{"formula": "brunogeierite (Fe₂GeO₄)", "case": "pH: 7", "xc": "a Pourbaix diagram (r2SCAN+U, with tabulated energies of ions and oxides)", "aqueous decomposition free energy ΔG_pbx at 1.23 V and pH 7 [eV/atom]": 0.28, "dissolved plus gaseous atom fraction on an O- and H-free basis (pH = 7, E = 1.23 V) [%]": 33, "PBR based on oxygen-containing solid products (pH 7, 1.23 V)": 0.7}
{"formula": "Ce₂BaO₄", "sg": "Pnma", "case": "pH: 7", "xc": "a Pourbaix diagram (r2SCAN, with tabulated energies of ions and oxides)", "aqueous decomposition free energy ΔG_pbx at 1.23 V and pH 7 [eV/atom]": 0.82, "dissolved plus gaseous atom fraction on an O- and H-free basis (pH = 7, E = 1.23 V) [%]": 33, "PBR based on oxygen-containing solid products (pH 7, 1.23 V)": 0.7}
{"formula": "Sr3Os2O9", "sg": "R-3m", "case": "pH: 7", "xc": "a Pourbaix diagram (r2SCAN, with tabulated energies of ions and oxides)", "aqueous decomposition free energy ΔG_pbx at 1.23 V and pH 7 [eV/atom]": 0.28, "dissolved plus gaseous atom fraction on an O- and H-free basis (pH = 7, E = 1.23 V) [%]": 100, "PBR based on oxygen-containing solid products (pH 7, 1.23 V)": 0.0}
{"formula": "Ti5Mo3", "sg": "Pmm2", "case": "pH: 7", "xc": "a Pourbaix diagram (r2SCAN, with tabulated energies of ions and oxides)", "aqueous decomposition free energy ΔG_pbx at 1.23 V and pH 7 [eV/atom]": 8.51, "dissolved plus gaseous atom fraction on an O- and H-free basis (pH = 7, E = 1.23 V) [%]": 38, "PBR based on oxygen-containing solid products (pH 7, 1.23 V)": 1.2}